DFT-HSE06 run on BSe (P-3m1) finished: calculated smallest direct gap = 3.97 eV, calculated electronic band gap E_g with SOC included = 2.72 eV
DFT-r2SCAN run on Co6MgY12 (No. 204) finished: plasma frequency = 1.59 eV, rms band velocity at the Fermi level = 1.50 ×10⁵ m/s, ρ·λ = 32.4 ×10⁻¹⁶ Ω m², spin polarization of the current = 17 %
DFT-r2SCAN run on CCo3Nb3 (No. 227) finished: modulus of rigidity (G) = 88 GPa
DFT-r2SCAN run on AgLa2 (No. 139) finished: imaginary part of the interband dielectric function at 0.5 eV = 33, imaginary part of the interband dielectric function at 0.75 eV = 41, imaginary part of the interband dielectric function at 1 eV = 32, imaginary part of the interband dielectric function at 1.25 eV = 33, imaginary part of the interband dielectric function at 1.5 eV = 29, imaginary part of the interband dielectric function at 2 eV = 19
r2SCAN+rVV10 run on WS2(0001) (P63/mmc) with a Mo(110) (Im-3m) overlayer (remark: this method failed a lab check: work of separation) finished: work of separation = 1.42 J m-2
DFT-r2SCAN run on Cu3Ga16Sc4 (No. 123) finished: cell volume per atom = 16.7 Å3/atom
DFT-r2SCAN run on monocalcium gallate (CaGa2O4) (No. 227) finished: calculated band gap E_g = 3.47 eV
r2SCAN with HSE06 band edges run on CuAu-ordered copper indium disulfide (No. 115), magnesium dopant on an indium site (Mg_{In}), Δμ at the growth limit of lowest defect ΔH_f finished: defect formation energy at the valence band maximum (q = 0) = 0.82 eV, defect formation energy at the valence band maximum (q = -1) = 0.88 eV
DFT-r2SCAN run on La3O3(PO4) (C2/m) finished: cell volume per atom = 16.1 Å3/atom
DFT-r2SCAN run on Mg2Rh4Zn2B (I4/mmm) finished: CIE 1976 lightness = 75, a* value = 6, CIELAB yellow-blue coordinate b* = 3, CIELAB chroma = 7
DFT-r2SCAN run on Ti2Te2S (P21/m) (remark: metallic, and in good metals electrons carry most of the heat) finished: K/G = 1.68, longitudinal wave velocity = 3.91 km s⁻¹, transverse sound velocity = 2.25 km s⁻¹, v_m = 2.50 km s⁻¹, T_D = 260 K, minimum lattice contribution to the thermal conductivity = 0.57 W/mK
SCAN+rVV10 run on BHf4N4Sn (No. 87) finished: cell volume per atom = 12.3 Å3/atom
r2SCAN with HSE06 band edges run on CdCu2GeS3Se (No. 8), aluminum dopant on a germanium site (Al_{Ge}), Δμ at the growth limit of lowest defect ΔH_f finished: defect formation energy at the valence band maximum (q = 0) = 1.17 eV, defect formation energy at the valence band maximum (q = -1) = 1.23 eV
r2SCAN+rVV10 shifted to the HSE06 gap run on MnNp2Rb2S6 (No. 12) finished: long-wavelength refractive index = 2.24, high-frequency dielectric constant ε_∞ = 5.03, optical constant n at 589 nm = 2.52, long-wavelength refractive-index anisotropy = 0.280, birefringence value (Δn) at λ = 589 nm = 0.635, energy at which direct absorption first reaches 1 per micrometre = 2.21 eV
DFT-r2SCAN run on Al2VO4(OH)3 (C2/m) finished: principal EFG component V_zz at the V site = 2.40 ×10²¹ V/m², η of the EFG at V = 0.39, absolute value of eQV_zz/h at the vanadium nucleus = 3.02 MHz, highest zero-field quadrupole resonance frequency of the V nuclei = 0.637 MHz
DFT-HSE06 run on Ba2EuO6Sb (No. 225) finished: calculated smallest direct gap = 3.69 eV
r2SCAN+rVV10 run on BiSiTe3 (R-3), at 600 K finished: median mean free path of heat-carrying phonons = 25 nm, median velocity of the phonons responsible for heat conduction = 1.4 km s⁻¹, median heat-carrier lifetime = 14 ps
DFT-r2SCAN run on pseudowollastonite-type strontium metasilicate, (1 0 -1) slab finished: valence band maximum below the vacuum level = 6.49 eV
DFT-HSE06 run on MnF3·3H2O (No. 14) finished: calculated smallest direct gap = 3.42 eV
SevenNet-0 (machine-learned potential) run on strontium orthoplumbate (Sr2PbO4) (No. 64) finished: ΔE_f = -2.06 eV per atom; vs observed: Sr2PbO4 (Pbam): formation enthalpy -1565 kJ/mol (powder, 298.15 K, isoperibol solution calorimetry in 6M HCl)
r2SCAN+rVV10 run on Mo2O11Se2Sr (No. 2) finished: energy above the hull (EAH) = 0.0 meV atom⁻¹, E_coh = 5.04 eV per atom, D_calc = 4.40 g cm⁻³
DFT-HSE06 run on monoclinic lanthanum scandium borate (No. 15), (1 1 -1) slab, outermost layer O, subsurface 2 O, from the bulk band edges finished: valence band maximum below the vacuum level = 7.68 eV
DFT-r2SCAN run on Mg3NiRu2Sn3 (No. 189) finished: Ni 3d contribution to N(E_F) in states per eV per Ni atom = 0.32, Ru 4d contribution to N(E_F) in states per eV per Ru atom = 0.85, Sn 5s contribution to N(E_F) in states per eV per Sn atom = 0.044, Sn 5p contribution to N(E_F) in states per eV per Sn atom = 0.38
DFT-r2SCAN run on Mo2Rh3V (No. 65) finished: real part of the dielectric function at 633 nm = -5.4, absorptive part ε_2 of the complex permittivity for 633 nm light = 46
DFT-r2SCAN run on Al2CoIr2NiV2 (No. 115) finished: average Bader volume of V = 9.2 Å3, average Bader volume of Co = 13.1 Å3, average Bader volume of Ni = 13.3 Å3, average Bader volume of Ir = 24.4 Å3, average Bader volume of Al = 5.0 Å3
DFT-r2SCAN run on wittichenite (BiCu3S3) finished: B_0 = 43 GPa
r2SCAN, from the optical spectrum run on Nb3Pd (No. 223) finished: plasma frequency ω_p of the free electrons = 3.01 eV
r2SCAN+rVV10 with HSE06 band edges run on film of HgF2(110) (Fm-3m) on CuBSe2(101) (I-42d) finished: barrier height for holes going from HgF2 to CuBSe2 = -1.88 eV, barrier height for electrons going from CuBSe2 to HgF2 = -1.74 eV
r2SCAN+rVV10 run on LaSF(001) (P4/nmm) with a SrHg(100) (Pm-3m) overlayer finished: shortest interfacial contact distance = 3.17 Å, interfacial dipole = -1.17 eV
DFT-r2SCAN run on BaIn3Pt (No. 107) finished: average partial charge on barium by Bader partitioning = 1.28 e, average partial charge on platinum by Bader partitioning = -1.34 e, average partial charge on indium by Bader partitioning = 0.02 e
r2SCAN with spin–orbit coupling run on PdS4Se2Ta2 (No. 12), electron transport (remark: The undoped crystal's own electrons and holes change the coefficient by 10 μV/K or more up to 10²¹ per cm³ at 300 K, up to 10²¹ at 600 K and up to 10²¹ at 900 K, and the second set's often at heavier doping and lower temperature too. Those values hang on the overlap, and on giving electrons and holes the same relaxation time. r2SCAN can close a real gap. HSE06 gives these bands no gap) finished: thermopower S with 1e+18 carriers/cm³ at 600 K = -21 μV/K, thermopower S with 1e+19 carriers/cm³ at 600 K = -21 μV/K, thermopower S with 1e+20 carriers/cm³ at 600 K = -22 μV/K, thermopower S with 1e+21 carriers/cm³ at 600 K = -12 μV/K
DFT-PBEsol run on Tl2LiMnH6 (P-3m1), at 6 GPa (remark: doubtful) finished: lattice parameter c = 4.832 Å